crystal & symmetry & system & functional & remark & result & measured \\
\hline
magnesium metaniobate & #14 & 600 K & r2SCAN meta-GGA & - & frequency below which heat is carried in 100 nm grains (50%) 87 cm-1; frequency below which heat is carried in 100 nm grains (90%) 335 cm-1 & - \\
ordered PbZr$_{0.75}$Ti$_{0.25}$O$_3$ & #1 & - & r2SCAN meta-GGA & - & formation energy -2.67 eV/atom & - \\
cubic scandium sesquioxide & - & interstitial Mg atom, under the most favorable growth conditions for the defect & r2SCAN with HSE06 band edges & further charges may be stable & formation energy with Fermi level at valence band top (charge +2) -5.76 eV; formation energy with Fermi level at valence band top (charge +1) -1.13 eV; formation energy with Fermi level at valence band top (charge 0) 3.84 eV & - \\
ScAgGa & #187 & - & r2SCAN meta-GGA & - & bulk modulus 93 GPa & - \\
MnAu$_5$Ag$_2$ & #139 & - & SevenNet-0 (machine-learned potential) & - & elastic constant C44 4.09 GPa; Poisson's ratio (Hill average) 0.476; longitudinal speed of sound in a polycrystal 2.776 km/s; transverse speed of sound in a polycrystal 0.590 km/s; elastic Debye temperature 77.34 K & - \\
Y3Ir2In3 & P-62m & - & PBEsol + spin-orbit coupling & - & resistivity at 300 K (a) 85 μΩ cm; resistivity at 300 K (c) 46 μΩ cm & - \\
BaLu$_2$O$_4$ & #63 & - & r2SCAN + spin-orbit coupling & - & valence spin splitting 0.00 meV; valence spin splitting coefficient α 0.00 eV Å; conduction spin splitting 0.00 meV; conduction spin splitting coefficient α 0.00 eV Å & - \\
YZr2Rh3 & P4/mmm & - & r2SCAN meta-GGA & - & width of hyperbolic range 0.00 eV; mean interband ε2 from 800 to 2500 nm 26 & - \\
AgMg (110)/Mo-terminated Mo$_2$B (001) & - & - & r2SCAN+rVV10 & - & work of separation 2.98 J/m²; work of adhesion (at most twice the metal's surface energy) 2.18 J/m²; contact angle 0 degrees; spacing 2.33 Å & - \\
ScFe3B4 & Cmcm & - & r2SCAN meta-GGA & - & calculated band gap 0.00 eV & - \\
Mn$_2$Fe$_3$Ga$_3$ & #12 & double counting: fixed, bands: r2scan, kelvin: 600 & r2SCAN+DMFT at 600 K with a fixed double counting & - & magnetic ions' share of the states at the poorer edge of the gap by DMFT, taken as 0 if there is no gap or a wide band sets it 0.00 % & - \\
MoPd$_4$Ag & #47 & biaxially strained by +1.2% in the (010) plane & r2SCAN meta-GGA & - & calculated band gap 0.00 eV & - \\
Sr$_4$NiFe$_3$O$_{12}$ & #229 & - & r2SCAN+U & - & elastic constant (C11) 262 GPa; elastic constant (C12) 89.7 GPa; elastic constant (C44) 103 GPa & - \\
Mn$_2$AmCmO$_6$ & #31 & - & r2SCAN+U & - & plasma frequency 0.18 eV; rms Fermi velocity 0.89 ×10⁵ m/s; lowest plasma frequency 0.11 eV; highest plasma frequency 0.27 eV; resistivity times mean free path along best axis 842 ×10⁻¹⁶ Ω m²; spin polarisation of current -58 % & - \\
Sr3PdSn3Ge2 & P-62m & - & r2SCAN meta-GGA & metallic, and in good metals electrons carry most of the heat & bulk over shear modulus 2.66; longitudinal sound speed 3.60 km/s; transverse sound speed 1.80 km/s; mean sound speed 2.02 km/s; Debye temperature 203 K; minimum lattice thermal conductivity 0.45 W/(m K) & - \\
BaAl2Ge2O8 & P-3 & - & PET-OMat-S (machine-learned potential) & - & volume 16.2 Å³/atom & BaAl2Ge2O8 (C2/c): volume = 15.11 Å³/atom (diffraction) \\